crystal, symmetry, case, functional, remark, result, experiment
Ce4C2Br5, Immm, -, r²SCAN+rVV10, -, transport spin polarization Pt 20 %, -
CaIn2O4, Fd-3m, Li on Ca's site, r²SCAN with HSE06 band edges, further charges may be stable, luminescence band width at 300 K for capture of an electron by the defect with charge 0 0.61 eV, -
ordered Cd₀.₅Zn₀.₅Te, #8, "hydrogen interstitial (Hᵢ), in the growth that favours it most", r²SCAN+rVV10 with HSE06 band edges, -, "E_f(q = +1, EF = E_VBM) 1.26 eV; E_f(q = -1, EF = E_VBM) 2.92 eV", -
F3 O3 Te1 Tl3, #160, -, DFT (r2SCAN), -, computed smallest direct gap including spin–orbit coupling (SOC) 3.25 eV, -
C3 Ti1 V2, #11, spin-orbit: if heavy, r²SCAN with the coupling to phonons, -, "γ (r2SCAN, with SOC correction if any) 9.43 mJ/(mol K²)", -
F1 In1 Se1, #12, -, r²SCAN+rVV10, -, C46 -5.3 GPa, -
Ni1 Rh2 Sn1, #225, -, DFT-PBEsol, -, a 6.107 angstrom, a = 6.136 Å (diffraction)
"InₓGa₁₋ₓP (x = 0.5625)/InP heterostructure, (001) orientation, at the in-plane lattice constant of InP", -, -, HSE06+SOC, -, conduction band lineup (InP measured from In₀.₅₆₂₅Ga₀.₄₃₇₅P) -0.159 eV; valence band lineup (In₀.₅₆₂₅Ga₀.₄₃₇₅P measured from InP) 0.183 eV; computed energy gap of In₀.₅₆₂₅Ga₀.₄₃₇₅P 1.360 eV; computed energy gap of InP 1.384 eV, -
Co1 Ni1 Pd1, #107, -, DFT (r2SCAN), -, cobalt 3d occupation number per atom 7.7; occupied Co 3d band center relative to the Fermi level -2.84 eV; nickel 3d occupation number per atom 8.8; occupied Ni 3d band center relative to the Fermi level -2.13 eV; palladium 4d occupation number per atom 9.3; occupied Pd 4d band center relative to the Fermi level -3.41 eV, -
Ta3In, P4/mmm, -, DFT (r2SCAN), -, main component Vzz of the EFG tensor at In -3.83 ×10²¹ V/m²; EFG asymmetry parameter η at the In site 0.00; magnitude of the In quadrupole coupling constant 71.6 MHz; highest zero-field quadrupole resonance frequency of the In nuclei 11.9 MHz, -
Ca1 Mg2 P2, #164, at 600 K, DFT (r2SCAN), -, κL along a 4.1 W/m·K; lattice thermal conductivity along [010] 4.1 W/m·K; phonon thermal conductivity parallel to c 3.6 W/m·K, -
K2NiF4-type Cs2CdCl4, I4/mmm, -, r²SCAN+rVV10, -, phonon cutoff frequency 285 cm^-1; highest longitudinal-optic mode frequency at the Brillouin zone centre 269 cm^-1; mean phonon frequency 109 cm^-1; Debye temp. (from avg. phonon frequency) 208 K; maximum phonon gap 8 cm^-1; ZPVE 20.2 meV/atom, -
Fe2 Hf1 Sb1, #194, -, DFT (r2SCAN), -, Bader partial charge averaged over Fe sites -0.46 e; Bader partial charge averaged over Hf sites 1.48 e; Bader partial charge averaged over Sb sites -0.57 e, -
Bi1 O6 Ru1 Ti1, #149, -, DFT (r2SCAN), -, phonon cutoff frequency 682 cm^-1; mean phonon frequency 342 cm^-1; Debye temp. (from avg. phonon frequency) 656 K; maximum phonon gap 27 cm^-1; ZPVE 63.6 meV/atom; cv at 298 K 0.384 J/g·K, -
Ir2 La1 Rh1, #166, -, DFT (r2SCAN), -, dNN(Rh–Ir) 2.62 angstrom; dNN(La–Rh) 3.09 angstrom; dNN(La–Ir) 3.10 angstrom, -
amorphous As53Te29.6Se17.4, -, -, hybrid DFT (HSE06), a learned potential made the glass, computed electronic gap not counting tail states 1.574 eV, -
Co3 Pt1 Sc4, #166, -, DFT (r2SCAN), -, computed SOC-corrected band gap 0.00 eV, -
Dy1 P5, #11, at 300 K, DFT (r2SCAN), -, cubic-to-harmonic force ratio in percent at classical thermal displacements 16; percent 4-phonon contribution to τ⁻¹ of heat-carrying phonons 3; 100 × κC/(κP + κC) 1, -
Cr1 Nb2 Se4, #12, -, DFT (r2SCAN), -, ⟨V_Bader⟩(Cr) 11.4 Å³; ⟨V_Bader⟩(Nb) 14.4 Å³; ⟨V_Bader⟩(Se) 24.8 Å³, -
Co1 Nb1 Sc1, #12, -, DFT (r2SCAN), -, net magnetization 0.00 Bohr magnetons per atom, -
orthorhombic perovskite yttrium orthoscandate, -, -, hybrid DFT (HSE06), -, computed minimum direct energy gap 6.33 eV; computed SOC-corrected band gap 6.33 eV, YScO3 (amorphous): band gap = 6.0 eV (film)
Cu5 Gd3 S8 Tl2, #8, -, DFT (r2SCAN), -, ⟨V_Bader⟩(Tl) 28.2 Å³; ⟨V_Bader⟩(Gd) 16.1 Å³; ⟨V_Bader⟩(Cu) 13.9 Å³; ⟨V_Bader⟩(S) 24.9 Å³, -
La0.75Y0.25ScO3, Pnma, random alloy, hybrid DFT (HSE06), -, computed band gap Eg 5.92 eV, -
C₂H₂ClN₃, #29, -, r²SCAN+rVV10, -, C44 2.9 GPa; C55 16.1 GPa; C66 5.6 GPa, -